Computed values

We ran r²SCANh on orthorhombic Ba2ZrTiO6 (#38) and found that its volume is 14.0 Å³/atom. We ran r2SCAN on trigonal AuCuIn2 (#164) and found that its lowest optical phonon at the zone centre (negative if imaginary) is 91.66 cm⁻¹. We ran PBEsol on rhombohedral CaCN2 (#166) and found that its bulk modulus is 75 GPa. We ran r2SCAN on monoclinic BaS2 (#15) and found that its magnetic moment is 0.00 μB/atom. When rock-salt CaS (under biaxial strain of -1.6% in the (111) plane) is calculated with PBEsol, the lowest optical phonon at the zone centre (negative if imaginary) is 239.3 cm⁻¹, the mean lattice thermal conductivity at 300 K is 31.79 W/(m K), the lattice thermal conductivity across the c axis at 300 K is 31.65 W/(m K), the lattice thermal conductivity along the c axis at 300 K is 32.07 W/(m K) and the mean lattice thermal conductivity at 300 K with a single isotope of each element is 34.24 W/(m K). When NiAs-type MnSb (double counting: fixed, kelvin: 600) is calculated with PBEsol+DMFT at 600 K with a fixed double counting, paramagnetic, the paramagnet's gap by DMFT is 0.0 eV, the paramagnet's largest lasting local moment along one axis by DMFT is 3.4 μB and the largest instantaneous local moment along one axis by DMFT is 3.57 μB. When triclinic HgNbO3 (#2) is calculated with a learned potential, which relaxed it where DFT didn't, the volume, as a learned potential alone relaxes it is 14.89 Å³ per atom, the formation energy, as a learned potential alone relaxes it is -2.092 eV per atom and the energy above rivals, as a learned potential alone relaxes it is 48 meV per atom. We ran HSE06 on trigonal ordered Mg0.5Cd0.5Se (#156) (lattice fixed to that of MgZnSe2) and found that its calculated band gap is 2.74 eV. We ran PET-OMAD-S (machine-learned potential) on rhombohedral ordered Zr0.5Ti0.5Ge (#166) and found that its volume is 18.2 Å³/atom. When Y2CoCu (Fm-3m) is calculated with PBE, the magnetic moment is 0.07 μB/atom. We ran r2SCAN on the (121) surface of Sc3Cu4Ge4 (Immm) (remark: on (121), nearest to Cu and Sc) and found that its barrier to splitting adsorbed NH3 in r2SCAN is 1.23 eV and its transition-state energy for splitting NH3 in r2SCAN is -0.02 eV. When perovskite KMgH3 (uniaxial [111] strain of -0.75%) is calculated with PBEsol, the lattice constant a is 3.962 Å, the density is 1.774 g/cm³, the mean distance to the nearest neighbour is 2.143 Å, the shortest distance from Mg to its first shell of neighbours is 1.981 Å, the longest distance from Mg to its first shell of neighbours is 1.981 Å and the mean transverse strain is 0.124 %. Experimentally, unstrained KMgH3 (Pm-3m) has a = 4.028 Å (293 K, X-ray powder diffraction). We ran PBEsol on tetragonal IrCuAl2 (#123) and found that its volume is 13.1 Å³/atom. When rhombohedral La2Rh3Zn14 (#166) is calculated with r2SCAN, the formation energy is -0.41 eV/atom. When a (001)-oriented surface of orthorhombic Sr2InN (#63) is calculated with r²SCAN+rVV10, the surface energy is 0.69 J/m2. We ran PBEsol on tetragonal AlBN2 (#115) (under biaxial strain of +3% in the (001) plane) and found that its shear modulus (Hill average) is 168.6 GPa, its Young's modulus (Hill average) is 407.0 GPa, its elastic constant C11 is 470.4 GPa, its elastic constant C12 is 42.16 GPa and its elastic constant C13 is 160.2 GPa. When Sn3Se2Br2 (C2/m) is calculated with r²SCAN+rVV10, the density is 5.16 g/cm³, the energy above competing phases is 60 meV/atom and the cohesive energy is 3.25 eV/atom. When hexagonal NaSnP (#186) (under biaxial strain of +1% in the (10-10) plane) is calculated with PBE (remark: doubtful), the static dielectric constant is 16.5. We ran r2SCAN on Cs2AgF6 (I4/mmm) and found that its mass that the first step gives off as F2 is 3.9 %. We ran r2SCAN on Li2SnCl6 (P-31c) and found that its Bader charge of Cl is -0.67 e. We ran r²SCAN+U on CsCrBr3 (C2/c) and found that its largest atomic moment is 3.57 μB, its magnetisation is 0.00 T and its lead of parallel spins over the best other order is -22 meV per magnetic atom. We ran PBEsol on cubic TiWTaAl (#216) and found that its density is 11.43 g/cm³, its mean distance to the nearest neighbour is 2.748 Å, its lattice constant a is 6.346 Å and its mean distance from the Ta site to its 8 nearest neighbours is 2.748 Å. We ran PET-MAD-S 1.6 (machine-learned potential) on tetragonal In2AlNAs2 (#119) and found that its formation energy is -0.24 eV/atom. When hexagonal Na4ZnPCl3 (#194) is calculated with r²SCAN+rVV10, the volume is 21.1 Å³/atom.